First-principles data

Within hybrid DFT (HSE06), Sr2ZnOsO6 double perovskite is found to have a calculated band gap of 0.48 eV.

Within DFT (r2SCAN), Na7Cr4O8 (P-3m1) is found to have a volume of 12.7 Å³/atom.

Within DFT (r2SCAN), Y2Pt9Sb (P4/mmm) is found to have a formation energy of -0.77 eV/atom.

Valence-band holes in Ga2Al4O9 (P-3c1) was studied in r2SCAN with spin–orbit coupling, where its Seebeck coefficient at 300 K (doping 1e+18 per cm³) equals 732 μV/K, its Seebeck coefficient at 300 K (doping 1e+19 per cm³) equals 534 μV/K, its Seebeck coefficient at 300 K (doping 1e+20 per cm³) equals 337 μV/K and its Seebeck coefficient at 300 K (doping 1e+21 per cm³) equals 154 μV/K.

ordered MoGa0.75Al4.25 (C2) was studied in DFT (PBEsol), where its shear modulus equals 97 GPa and its Young's modulus equals 231 GPa.

Within r2SCAN and r2SCAN+rVV10, TlGeS2 (Pnma) is found to have a static dielectric constant of 27.8.

Ti3InB (Pm-3m) was studied in DFT (PBEsol), where its lowest optical phonon at the zone centre (negative if imaginary) equals 151.5 cm⁻¹, its electron-phonon coupling constant λ equals 0.417 and its electrons' mean free path at 300 K equals 2.754 nm.

K2CaCuBr5 (Cmc2_1) was studied in r2SCAN+rVV10, where its mean electron effective mass equals 0.35 m_e.

Within r2SCAN+rVV10, SnS (P-1) (at 300 kelvin) is found to have a lattice thermal conductivity (a) of 1.7 W/(m K), a lattice thermal conductivity (b) of 1.2 W/(m K) and a lattice thermal conductivity (c) of 0.86 W/(m K). When SnS (Pnma) is measured, the thermal conductivity is 1.918 W/(m K) (polycrystal, 99% dense, 323 K, total conductivity from thermal diffusivity) and the thermal conductivity is 2.42 W/(m K) (single crystal, 300 K, light flash and DSC).

Within DFT (r2SCAN), a neutral O vacancy in LiScGeO4 (P4122) (O-rich) is found to have a formation energy of 4.30 eV.

Within DFT (r2SCAN), Ni3(BO3)2 (Pnnm) is found to have a net magnetic moment of 0.00 μB/atom.

Within DFT (r2SCAN), AgSn2GeSe4 (P2/m) is found to have an interband ε2 (3 eV) of 19 and an interband ε2 (5 eV) of 5.6.